Computed values

PET-OMat-S (machine-learned potential) gives α-Ti an elastic stiffness c44 of 48.59 GPa, a ν (Hill average) of 0.265, a polycrystalline P-wave velocity of 6.407 km s⁻¹, a polycrystalline shear wave velocity of 3.626 km s⁻¹ and a Debye temperature from elastic constants of 463.9 K. In the lab, it shows a C44 of 46.5 GPa (single crystal), a Poisson's ratio of 0.34 (>99% purity), a longitudinal speed of sound of 6000 m/s (mean value), a transverse speed of sound of 3.12 km/s and a Debye temperature of 415 K (α, A3).
r²SCAN+U predicts that KWF7 (space group R3) has a magnetic moment per atom of 0.00 Bohr magnetons per atom.
r²SCAN gives Na2Au (space group Pnma) a solar absorptivity of a planar surface of 34 %, a negative of the ratio of the real to the imaginary part of the permittivity at 633 nm of 1.58, a reflectance R at λ = 633 nm of 71 % and a T_vis (daylight, 10 nm thick film) of 65 %.
r²SCAN gives hcp Sc a volume per atom of 25.0 Å^3/atom. In experiments on it, the volume is 24.81 Å³/atom (diffraction).
GGA-PBEsol gives Al2PSb (space group P-4m2) an elastic stiffness c33 of 100.1 GPa, an elastic stiffness c44 of 45.11 GPa, a ν (Hill average) of 0.273, an estimated Vickers hardness (empirical correlation) of 5.434 GPa, a polycrystalline P-wave velocity of 5.734 km s⁻¹ and a polycrystalline shear wave velocity of 3.202 km s⁻¹.
GGA-PBE predicts that Mn3Fe3Si2P (space group P-62m) has a volume per atom of 11.8 Å^3/atom.
r²SCAN predicts that PtAu2Al6 (space group P-3m1) has a magnetic moment per atom of 0.00 Bohr magnetons per atom.
GGA-PBE predicts that zinc-blende CdSe (space group F-43m) has a volume per atom of 29.6 Å^3/atom. Experiment gives CdSe (P63mc) a volume of 28.05 Å³/atom (diffraction).
r²SCAN+U+rVV10 gives RbMnTiO4 (space group C2/m) a volume per atom of 13.0 Å^3/atom.
PBEsol+DMFT at 600 K with a fixed double counting predicts that Ti2FeCoAs2 (space group Immm) (double counting: fixed, kelvin: 600) has a proportion of states on the magnetic ions at the poorer edge of the DMFT band gap, defined as 0 if the gap is absent or set by a broad band of 0.0 %.
a calculation of masses (PBEsol's bands fitted to HSE06's, without spin-orbit coupling) gives Si3P2 (space group Imma) (carriers: both) a smallest principal electron effective mass (HSE06) of 0.14 m₀, a HSE06 electron effective mass along the heaviest direction of 1.30 m₀, a HSE06 electron DOS mass of 0.48 m₀, an assured m*_DOS,e (HSE06) of 0.47 m₀, an electron Fermi-surface complexity factor calculated with the HSE06 hybrid functional of 1.8 and an assured Fermi surface complexity factor for electrons from HSE06 of 1.8.
r²SCAN+rVV10 predicts that Ta2BS2 (space group P-3m1) has a hyperbolic bandwidth of 0.92 eV, a chroma in the L*a*b* color space of 9, a CIE L* of 58, an a* (+ red, − green) of -2, a b* value of -9 and a minimum plasma energy over polarizations of 0.99 eV.
r²SCAN predicts that CuZn2ScS4 (space group R3m) has an energy gain from the polar distortion of -37.7 meV per atom and a barrier height ΔE for switching the polarization from +P to −P of 52.1 meV per atom.
GGA-PBE predicts that KRhPb3 (space group Pm-3m) has a calculated density of 7.79 g/cc, a formation energy with respect to competing phases of 211 meV per atom, a cohesive energy per atom of 3.01 eV/atom and an electronic density of states at the Fermi level N(EF) of 1.58 per eV per atom.
HSE06@PBE gives the (010) surface of SnS (space group Pnma) (4.0 Å film) a computed energy band gap of 1.82 eV. Experiment gives bulk SnS (herzenbergite, Pnma) a band gap of 1.1 eV (indirect).
HSE gives Na2CuAlAs2 (space group Pmc21) a computed Eg (direct) of 0.93 eV and a calculated density of 3.62 g/cc.
r²SCAN predicts that ScH2 (space group Fm-3m) (fixed TiH2 cell) has a near-Fermi-level density of states (DOS, window half-width ≈ 0.2 eV) of 0.180 states/eV per atom and an average Fermi velocity of 6.838 10⁵ m/s.
GGA-PBEsol predicts that NaZr2Se3 (space group P-6m2) has an enthalpy of formation of -1.37 eV/atom.
r²SCAN gives P2S (space group Imm2) a calculated density of 2.10 g/cc and a cohesive energy per atom of 3.30 eV/atom.
PBEsol+D3(BJ) predicts that vacancy-ordered double perovskite Cs2SnCl6 has a volume per atom of 28.2 Å^3/atom. As measured, Cs2SnCl6 (Fm-3m) has a volume of 30.78 Å³/atom (diffraction).
r²SCAN gives Ba3Si2O4Te3 (space group R3m) a volume per atom of 25.6 Å^3/atom.
GGA-PBEsol gives YGaAl4N6 (space group Cm) ((100) in-plane biaxial strain of +3%) a hole eff. mass (directional harmonic avg.) of 1.395 m₀, a strain energy per atom of 18.09 meV per atom and an average in-plane stress (σxx + σyy)/2 (tensile > 0) of 7.843 GPa.
HSE gives Pd3P2S8 (space group P-3m1) a volume per atom of 25.8 Å^3/atom. In experiments on it, the volume is 22.54 Å³/atom (diffraction).
PET-MAD-S 1.6 (machine-learned potential) gives CaCN2 (space group R-3m) a volume per atom of 14.7 Å^3/atom. Experimentally, it has a volume of 14.54 Å³/atom (diffraction).
r²SCAN predicts that SrVMnB6 (space group Imm2) (no spin) has an enthalpy of formation of -0.42 eV/atom.
r²SCAN gives Ru4Pt4Sb (space group I4_1/amd) a magnetic moment per atom of 0.00 Bohr magnetons per atom.
r²SCAN gives PrNi2Pt3 (space group P6/mmm) a calculated density of 14.04 g/cc, a formation energy with respect to competing phases of -19 meV per atom and an electronic density of states at the Fermi level N(EF) of 0.86 per eV per atom.
mBJ predicts that ScAlN2 (space group P4/mmm) has a conduction-band effective mass of 0.37 m₀.
PBE0 gives KBr2Cl (space group P2/m) a computed Eg (direct) of 3.79 eV and a calculated density of 2.57 g/cc.
r²SCAN+rVV10 predicts that InSiHS (space group P21/m) (remark: or more) has a largest principal effective mass of holes of 50 m₀.
r²SCAN gives KCd4P3 (space group Amm2) a calculated density of 4.69 g/cc and a cohesive energy per atom of 2.17 eV/atom.
r²SCAN+rVV10 predicts that CaPbF6 (space group R-3) has a magnetic moment per atom of 0.00 Bohr magnetons per atom.